K2NiF6 (K2PtCl6 type, Fm-3m, Z = 4) by measurement -> conventional cell volume 536.2 Å³, or 14.89 Å³ per atom
CoMnSb (C1, F-43m, 12 atoms per cell) by measurement -> conventional cell volume 205.3 Å³, or 17.11 Å³ per atom
GaAs (F-43m, 8 atoms per cell, single crystal, n-type, net donors 1e16 cm-3) by measurement -> conventional cell volume 180.7 Å³, or 22.58 Å³ per atom
C10H10Br4Cl2N2O2U (P-1, Z = 1, 293 K, diffraction) by measurement -> conventional cell volume 491 Å³, or 15.84 Å³ per atom
NiFe2O4 (inverse spinel, Fd-3m, Z = 8, 298 K) by measurement -> conventional cell volume 579.5 Å³, or 10.35 Å³ per atom
Sr3GeO (Pnma, Z = 4, X-ray diffraction) by measurement -> conventional cell volume 514.9 Å³, or 25.74 Å³ per atom
Co2FeGa (Fm-3m, Z = 4, powder X-ray diffraction) by measurement -> conventional cell volume 190.2 Å³, or 11.89 Å³ per atom
TbPd2P2 (ThCr2Si2 type, I4/mmm, Z = 2, X-ray powder diffraction) by measurement -> conventional cell volume 162 Å³, or 16.20 Å³ per atom